Calculated properties

Calculations on Ca2HfO4 (space group Pbca) with r2SCAN yield a bulk modulus of 137 GPa.

Calculations on CuMn4GaSe8 (space group F-43m) with r2SCAN yield a volume of 21.3 Å³ per atom.

Calculations on Ta2NiIrPt2Zn2 (space group C222) (+0.8% biaxial strain in the (001) plane) with CHGNet 0.3.0 (machine-learned potential) yield a volume of 15.2 Å³ per atom.

Calculations on CsRbNaBi (space group P63mc) with HSE06 yield a theoretical least direct gap of 0.47 eV and a theoretical band gap with spin-orbit coupling of 0.00 eV.

With r2SCAN, we obtain for SbO2F (space group Cc) (T/K = 600) a frequency below which heat is carried in 100 nm grains (50%) of 89 cm-1 and a frequency below which heat is carried in 100 nm grains (90%) of 172 cm-1.

With r²SCAN+rVV10, we obtain for the 121Sb Mössbauer spectrum of Tl3Er2SbS6 (space group C2/m) an isomer shift against InSb (Sb) of -8.45 mm/s, a quadrupole coupling (Sb) of 1.16 mm/s, a field gradient Vzz (Sb) of -2.64 ×10²¹ V/m² and a field gradient's asymmetry (Sb) of 0.00.

With r2SCAN, we obtain for CeMg2Rh (space group Cmcm) (remark: the magnetic order is undecided) a largest atomic moment of 0.86 μB, a magnetisation of 0.01 T, a size of the spin polarisation at Fermi level of 0.00 % and a lead of parallel spins over the best other order of -2 meV per magnetic atom.

With r2SCAN, we obtain for PdGaSn (space group F-43m) an interband ε2 (3 eV) of 8.6 and an interband ε2 (5 eV) of 5.1.

Calculations on Ta2VRu5B2 (space group P4/mbm) with r2SCAN (remark: metallic, and in good metals electrons carry most of the heat) yield a bulk over shear modulus of 1.80, a longitudinal sound speed of 6.57 km/s, a transverse sound speed of 3.71 km/s, a mean sound speed of 4.13 km/s, a Debye temperature of 527 K and a minimum lattice thermal conductivity of 1.4 W/(m K).

With r2SCAN, we obtain for Ta3Mo3B4 (space group Amm2) a formation energy of -0.67 eV per atom.

With r2SCAN, we obtain for TiSn2O4(110) surface (space group P42/mbc) (top layer Sn, then O) an outer atoms move out from slab middle (Sn) of -0.47 Å.

With rev-vdW-DF2, we obtain for TlI-type tin monosulfide (uniaxially strained by +1.6% along [010]) a volume of 24.4 Å³ per atom. Measurements on unstrained SnS (Pnma) find a volume of 24.31 Å³/atom (diffraction).

Calculations on P-6m2 LiPd(10-10) on Pnma Sb2Se3(100) with r²SCAN+rVV10 yield a shortest distance across of 2.43 Å.

Calculations on MnAu6Ge (space group I4/mmm) with r²SCAN with spin–orbit coupling yield a magnetic anisotropy constant of -1.22 MJ/m³, a magnetic anisotropy energy of -1.1 meV per magnetic atom and a spin magnetisation of 0.36 T.

Calculations on Tl3GaAlSb5 (space group Imm2) with PET-MAD-S 1.6 (machine-learned potential) yield a formation energy of -0.04 eV per atom.

Calculations on Zn2TiO4 (space group P4322) with r2SCAN yield a volume of 10.8 Å³ per atom. Experimentally, it has a volume of 10.81 Å³/atom (diffraction).

With r²SCAN+rVV10, we obtain for Fr6IBr5 (space group C2/m) a nearest neighbours (Fr–Br) of 3.62 Å and a nearest neighbours (Fr–I) of 3.83 Å.

Calculations on AlZrF7 (space group Cmme) with r2SCAN yield a density of 4.07 g/cm³ and a cohesive energy of 5.64 eV/atom.

Calculations on Hf2Pb (space group Cmcm) with r2SCAN yield a lowest optical phonon at the zone centre (negative if imaginary) of 69.70 cm⁻¹.

With r2SCAN, we obtain for AgSnTeS4 (space group Imma) a states at Fermi level with spin-orbit coupling of 0.33 per eV per atom.

Calculations on Pd2CuSn4 (space group R-3m) (shear strain of +1.8% between the [0001] and [1-100] directions) with r2SCAN yield a mean distance to the nearest neighbour of 2.667 Å, a shortest distance from Pd to its first shell of neighbours of 2.594 Å and a longest distance from Pd to its first shell of neighbours of 2.859 Å.

With r²SCAN+rVV10, we obtain for Mo2TeSeS2 (space group P3m1) (T/K = 300) (remark: metallic, and in good metals electrons carry most of the heat; the lattice part leaves out scattering by electrons, so may be too high) a lattice thermal conductivity within one 100 nm grain (a) of 25 W/(m K), a lattice thermal conductivity within one 100 nm grain (b) of 25 W/(m K) and a lattice thermal conductivity within one 100 nm grain (c) of 0.24 W/(m K).

Calculations on C30H46 (space group P-1) with r²SCAN+rVV10 shifted to the HSE06 gap yield a refractive index at 589 nm (at 36° from a) of 1.62, a refractive index at 589 nm (at 40° from b) of 1.71 and a refractive index at 589 nm (at 23° from c) of 1.74.

With r2SCAN, we obtain for CsSbO2 (space group C2/c) (T/K = 300) a lattice thermal conductivity within one 100 nm grain (a) of 1.1 W/(m K), a lattice thermal conductivity within one 100 nm grain (b) of 0.51 W/(m K) and a lattice thermal conductivity within one 100 nm grain (c) of 2.1 W/(m K).

Calculations on Ag substituting for Cd (Ag_Cd) in K2NiF4-type rubidium tetrachlorocadmate with r²SCAN+rVV10 with HSE06 band edges yield a unpaired electrons (charge 0) of 1 and a unpaired electrons (charge -1) of 0.00.

Calculations on Cs2NaPa3S8 (space group R3m) with r²SCAN+rVV10 yield a nearest neighbours (Pa–S) of 2.68 Å, a nearest neighbours (Na–S) of 2.82 Å and a nearest neighbours (Cs–S) of 3.32 Å.

Calculations on CdMnTe2 (space group Cm) (-1% biaxial strain in the (001) plane) with PBEsol yield a volume of 31.4 Å³ per atom.

Calculations on YAu8 (space group I4/mmm) with r2SCAN yield a width of hyperbolic range of 0.00 eV and a mean interband ε2 from 800 to 2500 nm of 51.

With r2SCAN, we obtain for Ti4MoBi (space group C2/m) a field gradient Vzz (Mo) of 18.2 ×10²¹ V/m², a field gradient's asymmetry (Mo) of 0.11, a quadrupole coupling size (Mo) of 9.70 MHz, a highest NQR line (Mo) of 2.90 MHz, a field gradient Vzz (Bi) of 17.8 ×10²¹ V/m² and a field gradient's asymmetry (Bi) of 0.54.

With HSE06 with r²SCAN's spin-orbit shift, we obtain for BiOI/InSe bilayer a theoretical lower sheet's gap of 2.39 eV and a theoretical upper sheet's gap of 2.01 eV.

With r²SCAN+rVV10, we obtain for Ba2SrGeO (space group P4/mmm) a colour CIELAB (L*) of 67, a colour CIELAB (a*) of -1, a colour CIELAB (b*) of 0.00 and a colour CIELAB (C*) of 1.

Calculations on electrons in orthorhombic lanthanum dititanate (space group Cmc21) with r²SCAN with spin–orbit coupling yield a highest power factor over relaxation time (with a coefficient of at least 100 microvolt per K, 300 K) of 7.1 ×10¹⁰ W/(m K² s).